Computed values

| compound | symmetry | measured | theory | remark | result |
|---|---|---|---|---|---|
| zinc-blende titanium monocarbide | No. 216 | TiC (Fm-3m): volume 10.13 Å³/atom (diffraction) | r2SCAN | - | average volume per atom 13 Å^3/atom |
| GaAlPSb | P3m1 | - | LAK | - | computed VBM–CBM gap 0.9 eV |
| Zr2Ni | No. 140 | volume 18.32 Å³/atom (diffraction) | EAM (force field) | - | average volume per atom 18 Å^3/atom |
| Heusler LiPd2Ge | Fm-3m | - | r2SCAN, for the best-conducting or the mean polarisation | above a zero of ε1 at 2.63 eV that is too damped to count | energy of the lowest-lying plasmon mode for the most conducting or the mean polarization 14.69 eV |